r2SCAN meta-GGA run on GdSi/Si(001), with interfacial Ge finished: interface energy = 0.77 J/m²
r2SCAN+rVV10 run on CsCl-type cesium iodide finished: elastic constant C33 = 26.9 GPa, elastic constant C44 = 9.0 GPa, elastic constant C66 = 9.0 GPa; vs observed: C44 6.29 GPa (CsCl type, single crystal, 298 K, adiabatic)
r2SCAN+rVV10 run on Ca2P2Se6 in R-3, #148 finished: mean electron mass = 0.91 m_e
DFT (PBEsol) run on BTaO4 in I41/amd finished: volume = 8.9 Å³/atom; vs observed: volume 8.82 Å³/atom (diffraction)